compound; space group; case; experimental value; theory; remark; result
Y₂CeI₆; C2/m; -; -; r²SCAN+rVV10; -; magnetic moment 0.00 μB/atom
Bi₃SnSb₆; R3̄m; -; -; r²SCAN+rVV10; -; "net transport spin polarization along the majority-spin direction 0.00 %; square root of the Fermi-surface average of v_F² 4.99 10⁵ m/s; minimum plasma energy ħω_p over all directions 1.41 eV; resistivity–mean free path product 88.0 10⁻¹⁶ Ω m²; ρ × λ (best axis) 74.5 10⁻¹⁶ Ω m²; resistivity scaling figure of merit ρ0 × λ (worst axis) 137.7 10⁻¹⁶ Ω m²"
sapphire (alumina); -; F(O)-Ca(Al) associate; -; HSE06; -; "(1+/2+) thermodynamic transition level above the valence band edge 0.28 eV; (1+/2+) thermodynamic transition level below the conduction band edge 7.82 eV; (0/1+) thermodynamic transition level above the valence band edge 0.68 eV; (0/1+) thermodynamic transition level below the conduction band edge 7.42 eV; (2-/0) thermodynamic transition level above the valence band edge 7.65 eV; (2-/0) thermodynamic transition level below the conduction band edge 0.45 eV"
Zn0.75Mg0.25O; P63mc; random alloy; Zn0.75Mg0.25O (alloy, P63mc): band gap = 3.83 eV (film, optical absorption); HSE06; -; calculated electronic band gap 3.10 eV
monolayer HfS₂ stacked on monolayer ZrS₂; -; -; -; r²SCAN+rVV10 with HSE06 band edges; this method failed a lab check: barrier for holes; hole barrier from the bottom layer into the top layer -0.109 eV
HfTiMoPt; P4mm; -; -; TM; -; mean atomic volume 16.6 A^3/atom
Y₂CaO₄; Cmcm; Oᵢ defect; -; r²SCAN with HSE06 band edges; -; "(0/1+) thermodynamic transition level above the valence band edge 0.86 eV; (0/1+) thermodynamic transition level below the conduction band edge 3.86 eV; (2-/0) thermodynamic transition level above the valence band edge 2.76 eV; (2-/0) thermodynamic transition level below the conduction band edge 1.97 eV"
CdCl2-type NiCl2; R-3m; at 600 K; -; r²SCAN+U+rVV10; -; "phonon frequency below which 50% of the heat is carried for a grain size of 100 nm 99 cm⁻¹; phonon frequency below which 90% of the heat is carried for a grain size of 100 nm 170 cm⁻¹"
Cs2OsO2Br4; I4/mmm; -; -; r²SCAN+rVV10; -; "electron occupation of the 4p subshell per bromine atom 5.4; occupied Br 4p band centre relative to the VBM -1.86 eV"
RhNb₁₅; Pm3̄m; -; -; r2SCAN; -; "⟨V_Bader⟩(Nb) 17.5 Å^3; ⟨V_Bader⟩(Rh) 20.9 Å^3"
V₃ZnO₈; Iba2; -; -; r²SCAN+U; -; "hull distance 0.0 meV atom⁻¹; ρ 3.89 g/cc"
In₃AlNP₃; Cm; -; -; r2SCAN; doubtful: the gap is so narrow that the bands may be crossed or inverted; calculated electronic band gap 0.10 eV
Pt₄Ni₇Co; P1̄; -; -; r2SCAN; -; electronic density of states at the Fermi level N(EF) 0.90 per eV per atom
Ca6SeS5; C2/m; -; -; r²SCAN shifted to the HSE06 gap; -; "direct-transition absorption onset at α = 1 × 10⁴ cm⁻¹ 4.06 eV; calculated absorption onset relative to the band gap 0.75 eV; direct-transition absorption onset at α = 10 × 10⁴ cm⁻¹ 4.29 eV; α_direct at λ = 589 nm 0.00 per μm; theoretical maximum power conversion efficiency of a 0.5 μm thick solar cell from direct absorption 0.0 %"
NiCaGe₂; Cmcm; -; -; r2SCAN; -; "ωp 4.79 eV; √⟨v_F²⟩ 6.15 ×10⁵ m/s; electrical resistivity times electron MFP 13.9 ×10⁻¹⁶ Ω m²; smallest principal plasma frequency 3.76 eV; max. plasma freq. 5.52 eV; ρ × λ (best axis) 10.5 ×10⁻¹⁶ Ω m²"
interface of Zn₀.₈₁₂₅Cd₀.₁₈₇₅S₀.₀₆₂₅Se₀.₉₃₇₅ with ZnSe on a (001) GaAs substrate; -; -; -; HSE06 + SOC; -; "electron barrier from the first layer into the second layer 0.194 eV; hole barrier from the first layer into the second layer 0.0133 eV; calculated band gap of the first layer 2.11 eV; calculated band gap of the second layer 2.32 eV"